In2PtCa in Cmcm by r2SCAN meta-GGA => calculated Eg (with SOC) 0.00 eV [observed: band gap 0 eV (metallic, no gap)]
Fe3Pt2 in Fdd2 by r2SCAN meta-GGA => calculated Eg (with SOC) 0.00 eV
Zr(O1−xSx)2 (x = 0.0625) in P21/c, random alloy by HSE06 hybrid DFT => calculated Eg (with SOC) 3.46 eV
InSbTe2 in P4/mmm by HSE06 hybrid DFT => calculated Eg (with SOC) 0.00 eV
Sb4Te3 in R-3m by r2SCAN+rVV10 => calculated Eg (with SOC) 0.00 eV
GaInAu2Te4 in I-42m by HSE06 hybrid DFT => calculated Eg (with SOC) 0.00 eV
In0.633Bi0.367N in P63mc, random alloy by HSE06 hybrid DFT (remark: The cell didn't keep the structure that is given, since its atoms moved up to 1.6 Å from their sites, so its values are those of a distorted form) => calculated Eg (with SOC) 1.47 eV
Y5SbSe5 in C2/m by HSE06 hybrid DFT => calculated Eg (with SOC) 0.00 eV